| crystal | symmetry | case | theory | result | experiment |
|---|---|---|---|---|---|
| hexagonal close-packed titanium | - | -1% axial strain in the [0001] direction | hybrid DFT (HSE06) | near-Fermi-level density of states (DOS, window half-width ≈ 0.2 eV) 0.564 states/eV per atom; average band velocity magnitude at E_F 4.295 10⁵ m/s; strain energy per atom 1.029 meV atom⁻¹; uniaxial tensile stress (negative in compression) -1.739 GPa | - |
| Sc₄Li₃Zn intermetallic | #123 | keeping the Sc₄Pd₃Zn lattice | DFT-PBEsol | near-Fermi-level density of states (DOS, window half-width ≈ 0.2 eV) 1.250 states/eV per atom; G_H 28.22 GPa; VRH Young's modulus 74.50 GPa; elastic modulus C11 91.04 GPa; elastic modulus C12 60.82 GPa; elastic modulus C13 58.29 GPa | - |
| La3NiSn | P63/mmc | - | DFT (LDA) | near-Fermi-level density of states (DOS, window half-width ≈ 0.2 eV) 1.148 states/eV per atom | - |
| Ti₃NiRh₂ intermetallic | #123 | - | DFT (LDA) | near-Fermi-level density of states (DOS, window half-width ≈ 0.2 eV) 1.268 states/eV per atom | - |
| MnSn2 | I4/mcm | +2.4% biaxial strain in the (110) plane | optB88-vdW | near-Fermi-level density of states (DOS, window half-width ≈ 0.2 eV) 0.812 states/eV per atom; spin polarization ratio near the Fermi energy -29.38 %; largest local spin magnetic moment μ_spin 2.888 μB | unstrained MnSn2 (I4/mcm): ordered moment = 2.33 μB (for Mn, neutron diffraction) |
| Mn₂S₃ (dimanganese trisulfide) | #167 | under an applied pressure of 6 GPa | r2SCAN+SOC | near-Fermi-level density of states (DOS, window half-width ≈ 0.2 eV) 0.409 states/eV per atom; largest local spin magnetic moment μ_spin 2.596 μB; maximum absolute site-resolved orbital moment m_orb 0.005 μB | - |
| Ag2MnI6 | Fm-3m | - | optB86b-vdW | near-Fermi-level density of states (DOS, window half-width ≈ 0.2 eV) 0.405 states/eV per atom; spin polarization ratio near the Fermi energy 17.38 %; largest local spin magnetic moment μ_spin 3.186 μB | - |
| barium calcium niobium sulfide (Ba₂CaNbS₆) | #12 | under an applied pressure of 2 GPa | optPBE-vdW | near-Fermi-level density of states (DOS, window half-width ≈ 0.2 eV) 0.685 states/eV per atom | - |